First-principles data

According to r2SCAN+rVV10, K3In2As3 (Cmce, #64) has a calculated band-gap energy of 1.13 eV. At the r2SCAN+U level, LuFe2O4 (R-3m, #166) shows a density of 6.76 g/cm^3, an E_hull (compound itself excluded from the hull) of 52 meV/atom and a DOS at EF of 0.15 per eV per atom. At the r2SCAN+rVV10 level, SrLa3AlTe3(100) surface (Pm-3m, #221) shows a surface energy γ of 0.60 J m⁻². According to PBE, HgMnO3 (R-3c) has a density of 9.25 g/cm^3, an E_hull (compound itself excluded from the hull) of 171 meV/atom and a cohesive energy (E_coh) of 3.65 eV atom⁻¹. According to r2SCAN, NaLi5B2N4 (P-1, #2) has a density of 1.83 g/cm^3, an E_hull (compound itself excluded from the hull) of 30 meV/atom and a cohesive energy (E_coh) of 4.26 eV atom⁻¹. When unstrained KF (Fm-3m) is measured, the band gap is 10.5 eV. According to WC, carobbiite (potassium fluoride) ((001) biaxial strain, ε = +3%) has a calculated band-gap energy of 6.00 eV. According to r2SCAN+rVV10, Pt7Cu2AgAlO2 (R3m) (remark: the magnetic order is undecided) has a total magnetic moment per atom of 0.01 μB per atom. At the DD-r2SCANH with spin-orbit coupling level, NaAg2PS4 (I-42m) shows a lowest direct band-to-band transition energy minus band gap in DD-r2SCANH of 0.46 eV. When NiS (P63/mmc) is measured, a = 3.439, c = 5.351 Å (hexagonal NiAs type (alpha), 293 K, diffraction) and the density is 5.5 g/cm³ (NiAs type). At the PBEsol level, alpha-nickel sulphide (P63/mmc, #194) shows a cell parameter a of 3.406 Å, a unit-cell parameter c of 5.074 Å, a density of 5.914 g/cm^3, an average nearest-neighbor distance ⟨dNN⟩ of 2.340 Å, a shortest Ni–neighbor distance in the first coordination shell of 2.340 Å and a largest Ni–ligand distance in the first coordination shell of 2.537 Å. According to LDA, NbPt2 (Immm, #71) (same cell size and shape as VPt2) has a N(E) within ~0.2 eV of EF of 0.459 states/eV per atom and a mean carrier speed at the Fermi energy of 7.005 10⁵ m/s. According to r2SCAN, PbSb (Fm-3m, #225) has a formation energy from the elements of 0.03 eV atom⁻¹. At the r2SCAN level, K3Au2O4 (Cmcm, #63) shows a density of 5.60 g/cm^3, an E_hull (compound itself excluded from the hull) of 53 meV/atom and a cohesive energy (E_coh) of 3.27 eV atom⁻¹. At the PBE level, ordered Rb0.5K0.5Cl (P4/mmm, #123) (uniaxial strain ε = -0.8% along [001]) shows a static relative permittivity of 9.3. At the PET-OMat-S (machine-learned potential) level, ordered Ge0.25Si0.75 (Fmm2, #42) (uniaxial strain ε = +2% along [100]) shows a volume of 22.6 A^3/atom. At the r2SCAN level, Ca5IrHg2 (Fmmm, #69) shows a density of 5.73 g/cm^3, a cohesive energy (E_coh) of 2.77 eV atom⁻¹ and a DOS at EF of 0.65 per eV per atom. According to r2SCAN+U+rVV10, NiInCl3 (P4/mbm, #127) has a density of 4.20 g/cm^3 and an E_hull (compound itself excluded from the hull) of 153 meV/atom. According to r2SCAN, Li4PdO4 (Pc) has a total magnetic moment per atom of 0.00 μB per atom. According to PET-MAD-S 1.6 (machine-learned potential), hexagonal lanthanum sesquioxide (P-3m1, #164) (uniaxial strain ε = +1% along [11-20]) has a mean κ_lat (T = 300 K) of 2.929 W/(m·K), a phonon thermal conductivity perpendicular to the c-axis at 300 K of 3.118 W/(m·K), a lattice thermal conductivity parallel to c (300 K) of 2.553 W/(m·K) and a Tr(κL)/3 at 300 K with zero isotopic mass variance of 2.930 W/(m·K). At the PBEsol level, PrPd5Zn2(114) surface (I4/mmm, #139) shows a surface energy γ of 1.35 J m⁻². According to r2SCAN, LaPd2Sb2 (P4/nmm, #129) has a density of 8.61 g/cm^3, an E_hull (compound itself excluded from the hull) of -18 meV/atom, a cohesive energy (E_coh) of 4.40 eV atom⁻¹ and a DOS at EF of 0.35 per eV per atom. At the PBE level, Pa3As(100) surface (Pm-3m, #221) shows a surface energy γ of 1.46 J m⁻². At the r2SCAN+rVV10 level, LuAgTe2 (P3m1, #156) shows a calculated band-gap energy of 1.34 eV. At the PBEsol level, ScLaBiFeO6 (R3, #146) (remark: not the ground state) shows a bulk modulus of 120 GPa. According to HSE06, α-lithium aluminium oxide has a calculated minimum direct band gap of 8.54 eV. At the r2SCAN level, TaRuSi (Ima2, #46) shows a total magnetic moment per atom of 0.00 μB per atom. At the r2SCAN level, hexagonal nickel monoselenide (P63/mmc, #194) shows a N(E) within ~0.2 eV of EF of 0.607 states/eV per atom and a mean carrier speed at the Fermi energy of 4.261 10⁵ m/s. According to PBE, K2LiVS4 (Fddd, #70) (remark: doubtful: it includes the strain energy of another functional's geometry) has a formation energy from the elements of -1.19 eV atom⁻¹. Measurements on ZrRu2 (P63/mmc) find a band gap of 0 eV (C14, a metal, no gap). According to SCAN, C14 Laves phase ZrRu2 has a calculated band-gap energy of 0.00 eV. At the PBEsol+DMFT at 600 K, paramagnetic level, CrSeCl (I41md, #109) (double counting: following, kelvin: 600) shows a DMFT bandgap Eg in the PM phase of 1.4 eV, a largest dynamically screened local magnetic moment along a single axis in the paramagnetic phase (DMFT) of 3.2 μB and a largest DMFT instantaneous local moment m_inst along the spin quantisation axis of 3.44 μB. At the r2SCAN+rVV10 level, Li3Pt2Bi2 (I-42d, #122) shows a formation energy from the elements of -0.53 eV atom⁻¹. At the HSE06 level, KNa2BN2 (I4/mmm, #139) shows a calculated band-gap energy of 3.16 eV. At the r2SCAN level, Ba2O(O2) (P4mm, #99) shows a high-frequency dielectric constant ε∞ of 3.56, a frequency of the lowest-lying optic mode at the zone centre of 66 cm-1, a maximum zone-center phonon frequency with LO-TO splitting of 922 cm-1 and a mean infrared-active phonon frequency of 129 cm-1.